DFT results

In experiments on KNaCuSi4O10 (P-1), the volume is 13.44 Å³/atom (diffraction).
Q: What does r²SCAN give for litidionite (KNaCuSi4O10)?
A: The cell volume per atom is 13 A^3/atom.

Q: What does HSE give for CaInS2Cl (No. 156)?
A: The cell volume per atom is 28 A^3/atom.